We ran r²SCAN on trigonal LiPdGa (#164) and found that its bare conduction-electron plasma energy Ep is 7.11 eV, its lowest bare plasma energy over all polarisations is 6.83 eV, its lowest bulk plasmon energy is 13.73 eV, its plasmonic quality factor −ε1/ε2 at 633 nm is 1.3, its total solar absorptance of an opaque surface is 29 % and its visible light transmittance of a 10 nm film is 44 %. When Cu2CdZnO4 (I-42m) is calculated with PET-OMat-S (machine-learned potential), the B0 is 128 GPa. When tetragonal Cs2PdH2 (#139) is calculated with r²SCAN+rVV10 shifted to the HSE06 gap, the refractive index in the long-wavelength limit is 2.19, the high-frequency dielectric constant ε∞ is 4.81, the optical constant n at 589 nm is 2.84, the Δn (long-wavelength limit) is 0.258, the birefringence Δn at 589 nm is 0.993 and the direct-transition absorption onset at α = 1 × 10⁴ cm⁻¹ is 2.11 eV. When monoclinic Mg2Pd2Au3 (#12) is calculated with r²SCAN, the bare conduction-electron plasma energy Ep is 6.29 eV, the lowest bare plasma energy over all polarisations is 5.76 eV, the plasmonic quality factor −ε1/ε2 at 633 nm is 0.61, the total solar absorptance of an opaque surface is 31 %, the visible light transmittance of a 10 nm film is 34 % and the width of the hyperbolic region is 0.00 eV. Measurements on HfV2 (Fd-3m) find a volume of 16.87 Å³/atom (diffraction). When C15 HfV2 (#227) is calculated with rVV10, the V/N is 16.5 Å³ per atom. We ran r²SCAN+rVV10 on BaTb2S4 (Pnma) and found that its energy offset between the first and second valence bands is 0.01 eV. When Hf2FeIr (Fm-3m) is calculated with r²SCAN, the bandgap calculated with spin–orbit coupling (SOC) is 0.00 eV. When monoclinic Y4AuTeS2 (#10) is calculated with r²SCAN, the bare conduction-electron plasma energy Ep is 2.98 eV, the lowest bare plasma energy over all polarisations is 2.34 eV, the lowest bulk plasmon energy is 15.57 eV, the plasmonic quality factor −ε1/ε2 at 633 nm is 0.41, the total solar absorptance of an opaque surface is 50 % and the visible light transmittance of a 10 nm film is 50 %. When triclinic ordered Ge0.4375Si0.5625 (#1) is calculated with r²SCAN + spin-orbit coupling, the r2SCAN band gap with spin-orbit coupling is 0.64 eV. When trigonal Si2HCl (#156) is calculated with r²SCAN, the B0 is 19 GPa. When the V(Ru)× defect in tetragonal Sc3MgRu2 (#123) (Ru-rich) is calculated with r²SCAN, the E_f (unrelaxed) is 1.91 eV and the change in net magnetisation is 0.0 μB. We ran MACE-MPA-0 (machine-learned potential) on monoclinic W4Ir3RhCo2 (#5) and found that its Hill-averaged shear modulus GH is 127.4 GPa, its Hill-averaged Young's modulus is 331.4 GPa, its Poisson's ratio νH in the Hill approximation is 0.301, its longitudinal wave speed cL in a polycrystal is 5.003 km s⁻¹, its transverse elastic wave velocity in the polycrystal is 2.672 km s⁻¹ and its elastic-constant Debye temperature TD is 366.4 K.